hexagonal InNi$_{2}$ was studied in r2SCAN meta-GGA, where its volume per atom equals 13.6 Å³/atom. In experiments on it, the volume is 13.56 Å³/atom (diffraction).
hexagonal Br$_{3}$CdCs was studied in r2SCAN+rVV10, where its shear modulus of elasticity equals 5.3 GPa, its Young's modulus equals 14.5 GPa, its negative ratio of transverse to axial strain equals 0.36, its density equals 4.79 g/cc, its K equals 17.9 GPa and its universal anisotropy index A^U equals 9.5. Experimentally, Br3CdCs (P63/mmc) has a shear modulus of 7.7 GPa (hexagonal, G66 component) and a density of 4.77 g/cm³ (hexagonal).
Pb$_{3}$STe$_{2}$ (Immm) was studied in HSE06 hybrid DFT, where its theoretical direct band gap equals 0.89 eV, its theoretical band gap in the presence of spin-orbit coupling equals 0.18 eV and its theoretical lowest direct bandgap including spin-orbit interaction equals 0.21 eV.
Within r2SCAN meta-GGA, ScY$_{6}$Zn$_{2}$ (C2/m) is found to have a paramagnetic Curie temperature θ$_{p}$ of 84 K.
Within r2SCAN meta-GGA, AlNbPd$_{5}$ (P4/mmm) is found to have an average interband ε₂ between 800 and 2500 nm of 26.
Free carriers (electrons) in Au$_{2}$K$_{2}$S$_{4}$Sn (P-1) was studied in HSE06 + spin-orbit coupling, where its S (900 K, doping 1e+18 cm⁻³) equals -558 uV/K, its S (900 K, doping 1e+19 cm⁻³) equals -362 uV/K, its S (900 K, doping 1e+20 cm⁻³) equals -183 uV/K and its S (900 K, doping 1e+21 cm⁻³) equals -85 uV/K.
C$_{12}$H$_{8}$Cl$_{2}$MnN$_{4}$ (P2$_{1}$/c) was studied in r2SCAN+rVV10, where its mean Mn spin moment together with the spin it induces in its surroundings equals 5 μ_B.
Within r2SCAN+U+rVV10, a (10-11) slab of Br$_{9}$Cr$_{2}$Cs$_{3}$ (P6$_{3}$/mmc) (Br-terminated, with Cs beneath) is found to have a local moment on the chromium atoms nearest the surface of 2.86 μ_B.
Within HSE06 hybrid DFT, a vacant O site (VO) in As$_{2}$CaO$_{6}$ (P-31m) is found to have a transition level ε(2+/0) measured from the VBM of 3.09 eV, a transition level ε(2+/0) measured down from the CBM of 2.62 eV, a transition level ε(0/1-) measured from the VBM of 4.61 eV, a transition level ε(0/1-) measured down from the CBM of 1.10 eV, a transition level ε(1-/2-) measured from the VBM of 4.95 eV and a transition level ε(1-/2-) measured down from the CBM of 0.76 eV.
Within PBEsol + spin-orbit coupling, Li3Pb (Fm-3m) is found to have an Eliashberg coupling constant λ of 0.47, a share of the total EPC constant due to the three lowest-frequency phonon branches of 57 %, a superconducting T$_{c}$ of 0.51 K, a superconducting Tc from anisotropic theory of 0.56 K, a critical temperature T$_{c}$ estimated with McMillan's equation of 0.72 K and a T$_{c}$^AD of 0.73 K.
Within HSE06 hybrid DFT, a (100) slab of BaCaGe (Pnma) (4.2 Å film) (remark: doubtful: it includes the strain energy of another functional's geometry) is found to have a surface energy γ of 0.51 J/m^2.
AlBa$_{2}$PuS$_{5}$ (Cmc2$_{1}$) was studied in r2SCAN+rVV10, where its principal EFG component V$_{zz}$ at the Al site equals -1.95 ×10²¹ V/m², its asymmetry parameter η of the Al EFG tensor equals 0.44, its magnitude of the Al quadrupole coupling constant equals 6.90 MHz and its highest pure quadrupole resonance frequency of aluminum equals 2.00 MHz.
GaSe$_{2}$ (P1) (at 300 K) was studied in r2SCAN+rVV10, where its v$_{median}$ of heat carriers along the axis of smallest κ equals 1.2 km s⁻¹ and its τ$_{median}$ of heat carriers along the axis of smallest κ equals 19 ps.
The (10-10) surface of Sr2RhGa6 (P-3m1) (15.6 Å film) was studied in r2SCAN meta-GGA, where its work function φ equals 2.60 eV.
Within HSE06 hybrid DFT, Mo$_{5}$NiPtTi (Pmm2) is found to have a volume per atom of 14.8 Å³/atom.
Pb7SnTe8 (Fm-3m) was studied in r2SCAN+rVV10 shifted to the HSE06 gap, where its long-wavelength refractive index equals 4.89, its high-frequency dielectric constant ε$_{∞}$ equals 23.9, its refractive index at a wavelength of 589 nm equals 7.64, its direct optical absorption onset E$_{onset}$ at 1 μm⁻¹ equals 1.11 eV, its theoretical absorption edge offset above E$_{g}$ equals 0.38 eV and its direct optical absorption onset E$_{onset}$ at 10 μm⁻¹ equals 1.54 eV.
Within r2SCAN meta-GGA, AgCa$_{6}$In$_{3}$ (P2$_{1}$/m) is found to have a Bader partial charge averaged over Ca sites of 1.25 e, a Bader partial charge averaged over Ag sites of -2.07 e and a Bader partial charge averaged over In sites of -1.82 e.
Within mBJ, B6As5Sb (Pm) is found to have an onset energy of strong light absorption (abs. coeff. 10/μm) of 3.618 eV, a reflectance R at λ = 589 nm of 27.43 %, a refractive index at a wavelength of 589 nm of 3.199, an absorption index k at 589 nm of 0.003, a refractive index at a wavelength of 193 nm of 2.486 and an absorption index k at 193 nm of 3.555.
Within r2SCAN+U, Nd4V5Si4O22 (P-1) is found to have an effective density of states in the valence band at 300 K of 1.9e+20 cm^-3, a valence-band separation E$_{v1}$ − E$_{v2}$ within the VBM spin channel of 0.00 eV and an energy spacing ΔE between the α- and β-spin valence-band tops of 2.35 eV.
Within r2SCAN meta-GGA, Ir$_{6}$MoTi$_{5}$ (Immm) is found to have a color coordinate L* of 81, a CIELAB a* of 0.00, a CIELAB b* of 1 and a metric chroma C*$_{ab}$ of 1.
CuGa$_{6}$Rh (Cmmm) was studied in r2SCAN meta-GGA, where its volume-normalised absorption cross-section of a small spherical particle in water over 400–700 nm equals 14 μm²/μm³ and its volume-normalised absorption cross-section of a small spherical particle in water over 700–1350 nm equals 3.8 μm²/μm³.
MgPb$_{4}$SSe$_{4}$ (I4/m) (+0.5% biaxial strain in the (001) plane) was studied in r2SCAN meta-GGA, where its hole effective mass (harmonic mean over directions) equals 0.229 m0.
Within r2SCAN+rVV10, Zr3Bi2Sb (Cmcm) is found to have a shear modulus of elasticity of 59 GPa and a Young's modulus of 148 GPa.
Ca2LaTaO6 (P-1) was studied in r2SCAN meta-GGA, where its net magnetization equals 0.00 μB/atom.